TlBr3 (C2/m) by r²SCAN+rVV10 -> 44 component of the elastic stiffness tensor in Voigt notation 5.9 GPa, 55 component of the elastic stiffness tensor in Voigt notation 5.9 GPa, 66 component of the elastic stiffness tensor in Voigt notation 7.8 GPa, 15 component of the elastic stiffness tensor in Voigt notation 1.4 GPa, 25 component of the elastic stiffness tensor in Voigt notation -2.1 GPa, 35 component of the elastic stiffness tensor in Voigt notation -0.3 GPa
Y6Zn23 (Fm-3m), (100) surface, ending in 4 Zn over Y and, on the other side, ending in 4 Zn over Y4Zn3 by r2SCAN -> γ_avg 1.32 J m⁻², average isotropic surface stress (positive = tensile) 0.3 N/m
Na2GeO3 (Cmc21) by r2SCAN -> B/G ratio 2.02, longitudinal sound velocity v_L 5.49 km/s, shear wave velocity 3.00 km/s, average elastic wave velocity v_m 3.34 km/s, Debye temperature θ_D 416 K, minimum lattice thermal conductivity 1.1 W/m·K
MnIn5 intermetallic (I4/mcm) by r2SCAN -> max. atomic-sphere spin moment m_s 3.82 μB
A-type Pr2O3 by HSE06 (remark: 4f levels left out) -> calculated bandgap 5.18 eV [measured: band gap = 3.8 eV (hexagonal)]
rubidium chromium sulfide RbCr5S8 (C2/m), +0.5% biaxial strain parallel to (001) by PBEsol -> maximum local spin moment 2.647 μB, strain energy 0.377 meV/atom, average in-plane normal stress (+ tensile, − compressive) 0.675 GPa
RuGa–3C-SiC(110) interface by r2SCAN -> specific interface energy γ_i 1.58 J m⁻²
Fe3Rh2Ir4 intermetallic (C2/m) by r2SCAN -> logarithmic derivative of the magnetic moment with respect to volume 0.76, K 263 GPa
cadmium arsenide CdAs (Pbca) by r2SCAN -> B/G ratio 2.22, longitudinal sound velocity v_L 3.80 km/s, shear wave velocity 2.02 km/s, average elastic wave velocity v_m 2.25 km/s, Debye temperature θ_D 233 K, minimum lattice thermal conductivity 0.52 W/m·K
CrGaSbO6 (P42nm) by r²SCAN+U -> volume per atom 10.3 Å³/atom
WOCl4 (I4) by r2SCAN -> volume per atom 25.6 Å³/atom [measured: volume = 23.94 Å³/atom (diffraction)]
scandium titanium oxide Sc2TiO (P63/mmc), +1% biaxial strain parallel to (0001) by WC -> average DOS within approximately ±0.2 eV of the Fermi level 0.896 states/eV per atom